| formula | symmetry | system | theory | remark | result | measured |
|---|---|---|---|---|---|---|
| tetragonal sodium cadmium orthophosphate (NaCdPO4) | I-4, #82 | (100) biaxial strain, ε = +3% | LDA | - | volume 15.0 Å³/atom | unstrained NaCdPO4 (Pna21): volume 12.71 Å³/atom (diffraction) |
| tetragonal radium palladium oxide Ra2PdO4 | I4/mmm, #139 | - | r2SCAN | - | calculated band gap 0.00 eV | - |
| SnMo5O8 | P21/c | - | r²SCAN+U | the magnetic order is undecided | largest atomic moment 1.37 μB; magnetisation 0.00 T | - |
| rhombohedral SrCaPt3Zn intermetallic | R3m, #160 | at 5 GPa | PBEsol | - | density of states within about 0.2 eV of the Fermi level 0.272 states/eV per atom | - |